HfZrO4(001) [P21] [ferroelectric hafnia (100)] grown on Sc2O3(100) [Ia-3] | r2SCAN+rVV10 with HSE06 band edges | Ev(HfZrO4) - Ev(Sc2O3) -0.326 eV | Ec(HfZrO4) - Ec(Sc2O3) -0.291 eV
ZnAlPSe (space group R3m) | DFT (r2SCAN) | position of the strongest Raman peak 437 cm⁻¹ | Raman peak area percent (strongest line) 37 | Raman scattering efficiency of the most intense mode 45 ×10⁻⁹ per cm per sr | Raman scattering efficiency integrated over the whole spectrum 120 ×10⁻⁹ per cm per sr | average electronic contribution to the dielectric constant 6.84
Te2Se (space group R3m) | hybrid DFT (HSE06) | optical permittivity ε_opt 22.3 | index of refraction (n) 4.72 | optical birefringence 1.728 | sub-gap reflectivity R 0.423 | optical polarizability 19.4 Å³ per formula unit
Ti5Ge3O (space group P63/mcm) | DFT (r2SCAN) (remark: metallic, and in good metals electrons carry most of the heat) | K/G 1.53 | longitudinal acoustic velocity 7.01 km/s | transverse sound velocity 4.15 km/s | vm 4.59 km/s | characteristic Debye temperature Θ 566 K | minimum lattice thermal conductivity 1.5 W/m-K
RbTlHfF6 (space group P312), in the unit cell of CsTlHfF6 | DFT (PBEsol) | minimum optical phonon frequency ω_min at the Γ point (imaginary modes negative) 13.69 cm⁻¹ | orientationally averaged electronic relative permittivity εr,∞ 2.091 | direction-averaged n(0) 1.446 | birefringence (ne − no) -0.095
MgHgTe2 (space group R3m), holes | r2SCAN+SOC (remark: The undoped crystal's own electrons and holes change the coefficient by 10 μV/K or more up to 10¹⁸ per cm³ at 600 K and up to 10¹⁹ at 900 K, and the second set's often at heavier doping and lower temperature too. Those values, of which some even have their sign reversed, hang on the gap, and on giving electrons and holes the same relaxation time. r2SCAN usually makes a gap too narrow. HSE06 gives these bands a gap of 0.74 eV) | maximum power factor divided by relaxation time at 300 K 5.5 ×10¹⁰ W/(m K² s) | maximum power factor divided by relaxation time at 600 K 15 ×10¹⁰ W/(m K² s) | maximum power factor divided by relaxation time at 900 K 25 ×10¹⁰ W/(m K² s)
rock-salt tantalum carbide (space group Fm-3m) | r2SCAN0 | enthalpy of formation -0.75 eV/atom; vs experiment: formation enthalpy -144.1 kJ/mol (compiled thermochemical value)
CaMgIn2 (space group Fm-3m) | DFT (PBEsol) | minimum optical phonon frequency ω_min at the Γ point (imaginary modes negative) 82.37 cm⁻¹
Ga4NP2As (space group Pmm2), in the unit cell of Al4NP2As | DFT (PBEsol) | calculated min. direct gap 0.314 eV
Sr3NiO4 (space group Pmmm) | DFT (r2SCAN) | volume 14.9 Å3/atom
Li2CaHfF8 (space group I-4), negative charge carriers (e⁻) | HSE06+SOC (remark: The electrons are so heavy that they may hop rather than move in bands, which the calculation assumes) | maximum power factor divided by relaxation time at 300 K 2.7 ×10¹⁰ W/(m K² s) | maximum power factor divided by relaxation time at 600 K 1.6 ×10¹⁰ W/(m K² s) | maximum power factor divided by relaxation time at 900 K 1.1 ×10¹⁰ W/(m K² s)
C(0001) [P63/mmc] contact to BaNiO3(10-10) [P63/mmc] | r2SCAN+rVV10 with HSE06 band edges (remark: this method failed a lab check: a barrier's change between two metals on one substrate) | ΦBn 1.75 eV | ΦBp 1.45 eV
BaCuP (space group P-6m2) | hybrid DFT (HSE06) | calculated E_gap 0.58 eV
Ba2HfS4 (space group I4/mmm) | DFT (PBEsol) | minimum optical phonon frequency ω_min at the Γ point (imaginary modes negative) 45.86 cm⁻¹
amorphous Ge22Te78 oxide | r2SCAN+rVV10 (remark: a learned potential made the glass) | κ_min (Cahill-Pohl, 300 K) 0.61 W/m-K | high-temperature k_min from the Cahill model 0.64 W/m-K | vL 3.31 km/s | S-wave velocity 1.91 km/s
I41md NbP(001) on P6/mmm NbAu2(10-11) | r2SCAN+rVV10 | minimum interfacial distance 2.65 Å